Q: What does r2SCAN+rVV10 give for cubic arsenic trioxide?
A: The shear modulus μ is 11.3 GPa, the modulus of elasticity in tension is 26.9 GPa, the Poisson's ratio (μ) is 0.19, the theoretical density is 4.03 g/cm³, the bulk modulus B is 14.5 GPa and the AU is 0.28.
Measurements on it find a density of 3.85 g/cm³ (octahedral, single crystal) and a bulk modulus of 7 GPa (synchrotron powder XRD equation of state). Measurements on As4O6 (amorphous) find a shear modulus of 4.5 GPa, a Young's modulus of 11.9 GPa and a Poisson's ratio of 0.32.

Task: estimate the r2SCAN result for SrCrTeO6 [P-31c].
Answer: magnitude of CQ(Cr) 29.4 MHz, highest nuclear quadrupole resonance frequency of chromium 14.7 MHz, Vzz at the Te nucleus 10.9 ×10²¹ V/m², EFG asymmetry parameter η at the Te site 0.12, Vzz at the O nucleus 9.73 ×10²¹ V/m² and EFG asymmetry parameter η at the O site 0.66

Q: What does r2SCAN+U give for triclinic Cs2SrPu3O12 (cesium strontium plutonium oxide) [P-1, triclinic]?
A: The total spin moment M_spin with spin–orbit coupling (SOC) is 1.91 μB per formula unit.

Q: What does r2SCAN give for a silicon atom occupying a phosphorus lattice site in hexagonal lanthanum phosphate (1 of 6 replaced)?
A: The net spin magnetization integrated over the cell is 1 μ_B and the max. atomic spin moment ms is 0.182 μ_B.

Task: estimate the r2SCAN result for tetragonal ordered Zr0.5Ti0.5Fe [P4/mmm, tetragonal].
Answer: theoretical density 6.86 g/cm³

Q: What does r2SCAN with spin–orbit coupling give for holes in tri-α-PbO2-type zinc tantalate?
A: The absolute Seebeck coefficient S(T = 300 K) at doping level N = 1e+18 cm⁻³ is 651 μV/K, the absolute Seebeck coefficient S(T = 300 K) at doping level N = 1e+19 cm⁻³ is 453 μV/K, the absolute Seebeck coefficient S(T = 300 K) at doping level N = 1e+20 cm⁻³ is 260 μV/K and the absolute Seebeck coefficient S(T = 300 K) at doping level N = 1e+21 cm⁻³ is 107 μV/K.

Task: estimate the r2SCAN with spin–orbit coupling result for holes in rock-salt KBr [Fm-3m].
Answer: maximum PF/τ at 300 K 10 ×10¹⁰ W/(m K² s), maximum PF/τ at 600 K 25 ×10¹⁰ W/(m K² s) and maximum PF/τ at 900 K 32 ×10¹⁰ W/(m K² s)

Task: estimate the r2SCAN result for tetragonal Ti-Pt-Al compound Ti12PtAl3 [P4/mmm, tetragonal].
Answer: ρλ product along the least favorable axis 31.3 ×10⁻¹⁶ Ω m²